First-principles data

| Crystal | Symmetry | Case | Functional | Remark | Result | lab value |
|---|---|---|---|---|---|---|
| gamma′-tetranickel nitride | - | +2.4% (001) biaxial strain, out-of-plane dimension fixed | PBEsol+DMFT | - | largest paramagnetic-state d-shell local moment at long times 0.823 Bohr magnetons; maximum equal-time d-shell moment 1.078 Bohr magnetons | - |
| bixbyite scandium(III) oxide | - | F_O-N_O pair | HSE06 | shallow levels aren't counted | lowest stable charge state q_min -2 e | - |
| C12H11Cl3CoN6 | P-1 | at a pressure of 2 GPa | rVV10 | - | V/N 10.5 Å³/atom | C12H11Cl3CoN6 (P-1) at ambient pressure: volume = 11.87 Å³/atom (100 K, diffraction) |
| Na3AsS3 | P213 | As vacancy | r2SCAN with HSE06 band edges | further charges may be stable | E_ZPL (hole capture, initial charge 0) 1.86 eV; crossing-point barrier for nonradiative multiphonon hole capture by the center in charge state 0 0.00 eV | - |
| TlFe2Se2(1 1 0) surface | Cmcm | terminated by Se over Tl | r2SCAN | - | electron work function 4.00 eV | - |
| Y3IrO6 | R-3 | interstitial Mg | the study of a defect in HSE06 (with r2SCAN's lattice and size correction) | - | depth of the defect donor level from the conduction band edge (HSE06 hybrid functional) 3.22 eV; HSE06 defect acceptor level above the VBM 2.23 eV; deepest defect energy level above the VBM or below the CBM, whichever is closer (DFT-HSE06) 1.70 eV | - |
| Hf2Te | C2/m | (20-1) surface, ending in Te over Hf and Hf | r2SCAN | - | shift of the outer Te atoms toward the vacuum, relative to the slab midplane 0.30 Å | - |
| copper(I) chromite | R-3m | calculated at 600 K | r2SCAN+U | - | force from third-order IFCs as % of that from second-order IFCs at classical thermal displacements 22; 100 × τ_4ph⁻¹/τ_total⁻¹ for heat-carrying modes 25; coherence contribution to lattice thermal conductivity in percent 1 | - |
| Yb3Co4Ge13 | Pm-3n | - | r2SCAN | - | V/N 16.5 Å³/atom | - |
| Ru2NiAl3 | P4/mmm | - | LDA | - | density of states within about 0.2 eV of the Fermi energy 0.552 states/eV per atom | - |
| PuMoB4(1 0 0) surface | Pbam | terminated by B over PuMoB2 | r2SCAN | - | electron work function 3.80 eV | - |
| EuMgPb | Pnma | - | r2SCAN | - | 44 component of the elastic stiffness tensor in Voigt notation 34.0 GPa; 55 component of the elastic stiffness tensor in Voigt notation 27.0 GPa; 66 component of the elastic stiffness tensor in Voigt notation 34.5 GPa | - |
| MgHg2CdTe4 | I-4 | - | r2SCAN+rVV10 | - | E_f -0.46 eV atom⁻¹ | - |
| F-43m BeS(110) on I-42d SiO2(110) | - | - | r2SCAN+rVV10 with HSE06 band edges | - | ΔEv (film relative to the substrate) 2.46 eV; ΔEc (film relative to the substrate) -1.29 eV | - |
| R-3m LiRhO2(0001)/R-3m CaCN2(01-12) interface | - | - | r2SCAN+rVV10 | - | work of interfacial separation 0.99 J m-2; shortest film–substrate distance 1.96 Å; interfacial dipole shift -1.40 eV | - |
| CaIBr | P21/m | - | r2SCAN+rVV10 | - | effective hole mass along a direction tilted 6° from the c axis 0.54 m_0; hole mass along the b-axis 1.9 m_0; hole effective mass at 6° from the a* axis 4.4 m_0 | - |
| NaLi2ErI6 | C2 | - | r2SCAN+rVV10 | - | shear modulus 10 GPa; E-modulus 24 GPa | - |
| Ca2LaSbO6 | Pc | - | r2SCAN | - | computed minimum vertical gap between the valence and conduction bands 4.94 eV; computed Eg (with SOC) 4.68 eV | - |
| RbCdCl3 | Pnma | Cd vacancy, in the growth that favours it most | r2SCAN+rVV10 with HSE06 band edges | - | defect formation energy at mid-gap 1.58 eV | - |
| Y6OsI10(0 0 1) surface | P-1 | terminated by I over I and I, from the bulk band edges | r2SCAN+rVV10 | - | surface ionization energy 4.21 eV | - |
| trimagnesium diphosphide | C2/m | - | SevenNet-l3i5 (machine-learned potential) | - | compression modulus 63 GPa | - |
| Ac2TcO5 | I4/m | - | r2SCAN | - | E_f -3.00 eV atom⁻¹ | - |
| Pt2Co3Cu3 | C222 | - | EAM (force field) | doubtful: the cell and its end members may not have kept one structure | mixing enthalpy with respect to I4/mmm PtCu3 and I4/mmm PtCo3 -0.137 meV/atom | - |
| Sr2ZnAsP | Cmc21 | free carriers (electrons) | HSE06+SOC | - | (PF/τ)_max (300 K) 6.4 ×10¹⁰ W/(m K² s); (PF/τ)_max (600 K) 18 ×10¹⁰ W/(m K² s); (PF/τ)_max (900 K) 31 ×10¹⁰ W/(m K² s) | - |